Calculated properties

r²SCAN run on AgBi₂CuO₂S₂ (#115) (remark: has imaginary modes; without LO-TO splitting) finished: highest zone-center phonon frequency = 443 cm-1
r²SCAN run on Sc₃NiGe₂ (#62) finished: field gradient Vzz (Ni) = 6.23 ×10²¹ V/m², field gradient's asymmetry (Ni) = 0.37, quadrupole coupling size (Ni) = 24.4 MHz, highest NQR line (Ni) = 12.5 MHz
r²SCAN run on Rb₂TeO₃ (#12) finished: field gradient Vzz (Te) = -37.8 ×10²¹ V/m², field gradient's asymmetry (Te) = 0.00
r²SCAN run on ordered Hf₀.₅Ti₀.₅Ni₂Al (#123) finished: states at the Fermi level = 0.69 per eV per atom
r2SCAN+U run on Na₂CuP₄O₁₂ (#15) finished: other spins edge below the valence band top = 0.07 eV, other spins edge above the conduction band bottom = 2.88 eV
r2SCAN+rVV10 with HSE06 band edges run on cubic beryllium selenide (110) on orthorhombic beryllium silicon nitride (010) finished: valence offset (film less substrate) = 1.72 eV, conduction offset (film less substrate) = -1.45 eV
r2SCAN+rVV10 run on RaSeS₂ (#113) finished: mean Bader basin volume (Ra) = 28.9 Å³, mean Bader basin volume (Se) = 24.9 Å³, mean Bader basin volume (S) = 27.2 Å³
r²SCAN run on Ho2RhIn8 (P4/mmm) finished: permittivity at 633 nm (ε1) = -5.8, permittivity at 633 nm (ε2) = 27
r²SCAN run on MgHfMoO₆ (#102) finished: field gradient Vzz (Mg) = 0.34 ×10²¹ V/m², field gradient's asymmetry (Mg) = 0.38, quadrupole coupling size (Mg) = 1.62 MHz, highest NQR line (Mg) = 0.472 MHz, field gradient Vzz (Hf) = 10.9 ×10²¹ V/m², field gradient's asymmetry (Hf) = 0.13
r²SCAN run on Co₂Pd₃Zn₄ (#139) finished: volume = 13.2 Å³/atom
r²SCAN run on GdMoO₄F (#14), at 600 K finished: lattice thermal conductivity (a) = 1.3 W/(m K), lattice thermal conductivity (b) = 1.2 W/(m K), lattice thermal conductivity (c) = 1.4 W/(m K)
r2SCAN+rVV10 run on MgPo (Fm-3m) finished: density = 6.81 g/cm³, energy above competing phases = 34 meV/atom, cohesive energy = 2.83 eV/atom; vs experimental value: MgPo (NiAs type, P63/mmc): density 6.7 g/cm³ (calculated from lattice parameters)
r²SCAN run on tetragonal SiS₂ finished: lattice constant a = 5.546 Å, lattice constant c = 8.695 Å, density = 2.290 g/cm³, mean distance to the nearest neighbour = 2.136 Å; vs experimental value: a = 5.42, c = 8.718 Å (X-ray diffraction); SiS2 (Ibam): density 2020 kg/m³, or 2.02 g/cm³ (298 K)
HSE06 run on high-temperature BaSiO₃ finished: electronic permittivity = 2.75, refractive index = 1.66, birefringence = 0.006, reflectance below the gap = 0.061, electronic polarisability = 7.06 Å³ per formula unit; vs experimental value: refractive index 1.67
r²SCAN run on MgCdS2 (I-42d) finished: nearest neighbours (Mg–S) = 2.45 Å, nearest neighbours (Cd–S) = 2.55 Å
r2SCAN+rVV10 with HSE06 band edges run on Sb2Se3 (C2/m), interstitial H finished: transition level above valence band (+1/-1) = 0.56 eV, transition level below conduction band (+1/-1) = 0.28 eV
r²SCAN run on antiperovskite Ca₃BiN, (1 1 0) face, a half layer of Ca termination above CaBiN, from the bulk band edges finished: surface electron affinity = 1.10 eV
r2SCAN+rVV10 run on AgMg2InSe4 (Cm) finished: shear modulus = 14 GPa, Young's modulus = 38 GPa
BEEF-vdW run on Mn₆SSe₂Te₃ (#6), on the lattice of Mg6SSe2Te3 finished: density of states within about 0.4 eV of the Fermi level = 0.471 states/eV per atom, spin polarisation near the Fermi level = -75.45 %, largest spin moment on one atom = 4.417 μB
r²SCAN run on Sr₈Cr₃N₈ (#12) finished: energy above hull = 58 meV/atom, cohesive energy = 4.23 eV/atom, density = 4.39 g/cm³
r2SCAN+rVV10 run on a-In₂₀.₂Sn₁₆.₅O₆₃.₃ (remark: a learned potential made the glass) finished: harmonic heat capacity (500 K) = 0.425 J/(g K), harmonic heat capacity (600 K) = 0.438 J/(g K)
r2SCAN+U run on Co₂V₂O₅(SeO₃)₂ (#11) finished: hole mass (along b) = 7.5 m_e
HSE06+D3 run on LaV₃O₉ (#11) finished: volume = 12.8 Å³/atom
r2SCAN+U run on PbFeGe₃O₇(OH)₂·H₂O (#11) finished: mean phonon frequency (Pb) = 68 cm-1, mean phonon frequency (Fe) = 205 cm-1, mean phonon frequency (Ge) = 291 cm-1, mean phonon frequency (O) = 454 cm-1, mean phonon frequency (H) = 1674 cm-1